Computed values

Within r²SCAN, Cs₂K₂Au₂O (space group C2/m) is found to have a computed smallest same-k valence-to-conduction gap with SOC of 1.35 eV. Au₂RuF₈ (space group P1̄) was studied in r²SCAN+rVV10, where its d(log moment)/d(log volume) equals 0.96 and its B equals 27.1 GPa. Within r²SCAN, NbMoPt₁₄ (space group P4/mmm) is found to have a Nb 4d PDOS at EF (states/eV/Nb atom) of 0.37, a Mo 4d PDOS at EF (states/eV/Mo atom) of 1.11 and a Pt 5d PDOS at EF (states/eV/Pt atom) of 0.77. Within r²SCAN+rVV10, IrPdNi₄Ge₄Si₂ (space group I4mm) is found to have a density of electronic states g(E) within roughly 0.4 eV on either side of the Fermi level of 0.450 states/eV per atom and an energy relative to the composition-weighted average of PdNi₂Ge₂Si and IrNi₂Ge₂Si in their P4mm forms of -3.960 meV atom⁻¹. C on B's site next to a vacancy of N in h-BN (space group P63/mmc) was studied in HSE06 (remark: C_B–v_N can rearrange into a lower defect), where its E_bind for p-type limit, EF = Ev (positive means attraction) equals -1.42 eV, its E_bind for EF = Ev + Eg/2 (positive means attraction) equals 0.71 eV, its E_bind for n-type limit, EF = Ec (positive means attraction) equals 3.98 eV and its E_bind for neutral defects (positive means attraction) equals 2.13 eV. Within r²SCAN, SrPdH4 (space group Immm) (+4.5% shear strain between [001] and [100]) is found to have a computed energy band gap of 1.88 eV. SrPt₄In₆ (space group I4̄2m) was studied in r²SCAN, where its density of states at the Fermi energy equals 0.44 per eV per atom. Within r²SCAN+rVV10, tetragonal HfO₂(100)/C-type Dy₂O₃(110) is found to have an ideal work of separation of 3.31 J m⁻², a d_min (film–substrate) of 2.08 Å and a potential step due to the interface dipole of 1.17 eV. Within r²SCAN, Ca3FeN3 (space group Cmcm) is found to have an effective mass of electrons along the crystallographic b axis of 2.2 m_e, an electron effective mass along the a axis of 6.3 m_e and an electron effective mass along c of 6.8 m_e. ZnAuSCl (space group Pmc2₁) was studied in HSEsol, where its computed energy band gap equals 3.19 eV. Experimentally, C3H6BiI2NS2 (C2/c) has a volume of 17.77 Å³/atom (100 K, diffraction). Within r²SCAN+rVV10, C3H6BiI2NS2 (space group C2/c) is found to have a volume per atom of 17.8 Å^3/atom. CdSnSeTe (space group P3m1) was studied in rVV10, where its elastic stiffness coefficient c11 equals 41.48 GPa, its elastic stiffness coefficient c12 equals 22.67 GPa, its elastic stiffness coefficient c13 equals 15.02 GPa, its elastic stiffness coefficient c33 equals 43.39 GPa and its elastic stiffness coefficient c44 equals -0.88 GPa. Within r²SCAN, RhCu₂Al₃ (space group P4/mmm) is found to have a density of electronic states g(E) within roughly 0.2 eV on either side of the Fermi level of 0.336 states/eV per atom. Within HSE06, Ac₂MgVO₆ (space group R3̄) is found to have a largest magnitude of the magnetisation integrated over one V-centred atomic sphere of 0.79 μ_B. monoclinic NiP₂ was studied in GAM, where its min. optical phonon freq. at Γ (imag. as negative) equals 123.8 1/cm. Within r²SCAN + spin-orbit coupling, Cs₂K₂SI₂ (space group I4/mmm) is found to have a hole-band spin splitting of 0.00 meV, a spin-splitting parameter α of the valence band of 0.00 eV Å, a magnitude of the conduction-band spin splitting of 0.00 meV and a conduction-band spin-splitting constant α of 0.00 eV Å. Within rMS-RPBEl, Sr₂BeAs₂ (space group Cmc2₁) (fixed Sr₂BeP₂ cell) is found to have a computed energy band gap of 0.00 eV. Within HSE06, Mg2ZrN2 (space group P-3m1) is found to have a min. optical phonon freq. at Γ (imag. as negative) of 162.1 1/cm. RhAl₃S₆ (space group R3̄) was studied in r²SCAN+D3(BJ), where its average electronic part of the relative permittivity equals 9.605 and its direction-averaged n(0) equals 3.099. An ultrathin sheet of ordered Hf₀.₅Ti₀.₅SSe (space group C2/m) (2-layer stack) was studied in HSE06+D3, where its cleavage energy equals 0.28 J m⁻². Eu2GdUO6 (space group Fm-3m) was studied in r²SCAN+U shifted to the HSE06 gap, where its refractive index in the long-wavelength limit equals 2.01, its optical dielectric constant equals 4.04, its 589 nm refractive index equals 2.06, its Abbe coefficient equals 25, its direct absorption edge (α = 1 μm⁻¹) equals 3.59 eV and its computed absorption edge offset above Eg equals 0.60 eV. Within LDA, Ti4Zn2ON (space group Amm2) (1 + 1 superlattice) is found to have a density of electronic states g(E) within roughly 0.4 eV on either side of the Fermi level of 0.605 states/eV per atom. Within r²SCAN+U, Co₃O₂F₄ (space group P2₁/c) (T = 600 K) is found to have a lattice contribution to the thermal conductivity along a within one grain of size 100 nm of 2.8 W/m-K, an intragrain lattice thermal conductivity along b for a grain size of 100 nm of 2.9 W/m-K and a κL along c in a single 100 nm grain of 4.0 W/m-K. Within r²SCAN, Er3Cu4Sn4 (space group Immm) is found to have an interband ε2 averaged over 800–2500 nm of 21. ordered Mg₀.₅Zn₀.₅Se (space group Cm) (T = 300 K) was studied in r²SCAN+rVV10, where its κL equals 12 W/m-K, its isotopically pure κph equals 13 W/m-K, its lattice thermal conductivity at a grain size of 100 nm equals 6.0 W/m-K, its phonon thermal diffusivity equals 7.8 mm²/s, its volumetric heat capacity at constant volume equals 1.60 MJ/(m³ K) and its Cv-weighted anharmonic phonon linewidth as % of frequency equals 0.83. tetragonal V₈N(100)/orthorhombic PtSi(100) was studied in r²SCAN+rVV10, where its ideal work of separation equals 4.78 J m⁻² and its d_min (film–substrate) equals 2.39 Å. a film of cubic AlP(110) on tetragonal CuInS₂(110) was studied in r²SCAN+rVV10 with dielectric-dependent hybrid r²SCAN band edges, where its valence band step from CuInS₂ to AlP equals -0.63 eV. Within r²SCAN, LiBaAs (space group P6̄m2) is found to have a net spin moment of 0.00 μB per atom. Within r²SCAN, Sr₂IrZn₂ (space group C2/m) is found to have a number of electrons in occupied 5d states per Ir atom of 8.8, a normalized first moment of the occupied Ir 5d projected density of states about EF of -1.98 eV, a number of electrons in occupied 3d states per Zn atom of 10 and a normalized first moment of the occupied Zn 3d projected density of states about EF of -7.36 eV. A Pᵢ center in ferroelectric LiTaO₃ (space group R3c) was studied in HSE06, where its trap level Et − Ev (5+/3+) equals 2.85 eV and its trap depth Ec − Et (5+/3+) equals 2.55 eV. Within r²SCAN+rVV10, CaCuCrTe₃ (space group P2₁/m) is found to have a max. atomic-sphere spin moment ms of 3.18 μ_B. C₁₄H₂₀Co₃N₂₂O₁₀ (space group P1̄) was studied in r²SCAN+rVV10, where its monolayer total magnetic moment equals 9 μB per formula unit, its out-of-plane distance between a layer's outermost nuclei equals 8.71 Å, its bulk layer spacing d equals 7.29 Å and its closest atomic contact between neighboring layers equals 2.02 Å.